DFT results

[HSE06 hybrid DFT] Ni-Zn compound Ni8Zn in I4/mmm, no. 139, under uniaxial strain of +2% in the [110] direction: theoretical energy band gap = 0.00 eV
[HSE06 hybrid DFT] Br3OP in Pnma, no. 62: theoretical energy band gap = 4.39 eV
[HSE06 hybrid DFT] Sc(CH3PO3)F·H2O in P2_12_12_1, no. 19: theoretical energy band gap = 6.99 eV
[HSE06 hybrid DFT] FeRhTeO6 in P42nm: theoretical energy band gap = 2.43 eV
[QSGW] N-phase NaNbO3: theoretical energy band gap = 5.77 eV [experiment: NaNbO3 (Pbcm): band gap 3.48 eV]
[HSE06 hybrid DFT] Tl-Bi compound TlBi in P4/mmm, no. 123: theoretical energy band gap = 0.00 eV
[HSE12s] W2SiP in P4mm: theoretical energy band gap = 0.00 eV
[DD-PBE0] nickel oxide (NiO) in R-3m, no. 166: theoretical energy band gap = 1.65 eV [experiment: band gap 4.0 eV (powder, O K-edge x-ray emission and absorption)]
[HSE06 hybrid DFT] calcium aluminum germanide (CaAl2Ge2) in P-3m1, no. 164: theoretical energy band gap = 0.00 eV
[HSE12s] Fe-Co compound Fe2Co in P-3m1, no. 164: theoretical energy band gap = 0.00 eV
[HSE06 hybrid DFT] Ba-Zn-Bi compound BaZn2Bi2 in I4/mmm, no. 139: theoretical energy band gap = 0.00 eV
[HSE06 hybrid DFT] HfCoZnAl in F-43m: theoretical energy band gap = 0.00 eV
[HSE06 hybrid DFT] lanthanum manganese selenide (La4MnSe7) in Cm, no. 8: theoretical energy band gap = 1.47 eV
[BLYP] cesium molybdenum fluoride (Cs2MoF6) in P-3m1, no. 164: theoretical energy band gap = 0.00 eV
[HSE06 hybrid DFT] C12H19NO4 in P21: theoretical energy band gap = 5.43 eV
[r2SCAN meta-GGA] iron zinc silicide (Fe6ZnSi) in R-3m, no. 166: theoretical energy band gap = 0.00 eV
[HSE06 hybrid DFT] rubidium potassium copper phosphide (RbKCuP) in P2_1/m, no. 11: theoretical energy band gap = 1.93 eV
[vdW-DF-cx] TiSn2Pt2Se10 in P3m1, +1.2% uniaxial strain along [1-100]: theoretical energy band gap = 0.00 eV
[r²SCAN+D3(BJ)] C8H4N2 in P2_1/c, no. 14: theoretical energy band gap = 3.45 eV
[HSE06 hybrid DFT] NdTbBr5 in P21/m (remark: 4f levels left out): theoretical energy band gap = 0.89 eV
[HSE06 hybrid DFT] Rb2BaBi2O7 in I4/mmm: theoretical energy band gap = 0.45 eV
[HISS] Fe-Pt-Ni compound FePt2Ni in I-4m2, no. 119: theoretical energy band gap = 0.00 eV
[HSE06 hybrid DFT] silver platinum oxide (Ag2Pt2O7) in Fd-3m, no. 227: theoretical energy band gap = 0.00 eV
[DFT-LDA] Mg-Au-Ag compound Mg2Au3Ag4 in C2/m, no. 12: theoretical energy band gap = 0.00 eV
[HSE06 hybrid DFT] Sr5CaBi4 in C2/m: theoretical energy band gap = 0.00 eV
[HSE06 hybrid DFT] tin scandium telluride (SnSc4Te7) in P-3m1, no. 164: theoretical energy band gap = 0.66 eV
[HSE06 hybrid DFT] ZrPtGe in F-43m, at 6 GPa: theoretical energy band gap = 1.68 eV
[HSE06 hybrid DFT] B18H16S2 in P2_1/c, no. 14: theoretical energy band gap = 5.07 eV
[HSE06 hybrid DFT] indium gallium vanadium oxide (In2GaVO6) in R3, no. 146: theoretical energy band gap = 2.27 eV
[evGW@r²SCAN] strontium gold oxide (SrAuO2) in C2/m, no. 12, -1.5% [010] uniaxial strain, lateral dimensions fixed: theoretical energy band gap = 3.67 eV
[GW (G0W0 from PBE)] H2KO3PS in Cm, no. 8: theoretical energy band gap = 7.37 eV
[HSE06 hybrid DFT] Br6Fr2NaSb in Fm-3m, no. 225: theoretical energy band gap = 3.17 eV